Computed values

When C10H4F3NO2S (space group P2_1/c, #14) (under 6 GPa) is calculated with r2SCAN+D3(BJ), the length of lattice vector a is 5.598 angstrom, the unit-cell edge length b is 20.72 angstrom, the unit cell dimension c is 7.977 angstrom, the theoretical density is 2.327 g/cm^3, the mean distance to the closest neighbouring atom is 1.261 angstrom and the shortest F–neighbor distance in the first coordination shell is 1.342 angstrom. In the lab, C10H4F3NO2S (P21/c) shows a = 6.012 Å (single crystal, 120 K, single-crystal X-ray diffraction, on the paper's own axes).

We ran BLYP on CeK2O8P2 (space group I4_1/amd, #141) and found that its length of lattice vector a is 6.970 angstrom and its unit cell dimension c is 18.172 angstrom. As measured, CeK2O8P2 (I41/amd) has a = 7.032, c = 16.68 Å (diffraction).

We ran r2SCAN+rVV10 on ordered Ge2.5Si0.5C2 (space group R3m, #160) and found that its length of lattice vector a is 2.900 angstrom, its unit cell dimension c is 56.24 angstrom, its theoretical density is 5.341 g/cm^3 and its mean distance to the closest neighbouring atom is 2.013 angstrom.

We ran r²SCAN on MoSi2-type Ti2Pd (space group I4/mmm) (+1% uniaxial strain along [001]) and found that its length of lattice vector a is 3.092 angstrom, its unit cell dimension c is 10.05 angstrom, its theoretical density is 6.992 g/cm^3, its mean distance to the closest neighbouring atom is 2.738 angstrom, its shortest Pd–neighbor distance in the first coordination shell is 2.738 angstrom and its distance from Pd to its farthest first-shell neighbor is 2.738 angstrom. When unstrained Ti2Pd (I4/mmm) is measured, a = 3.09, c = 10.054 Å (X-ray powder diffraction).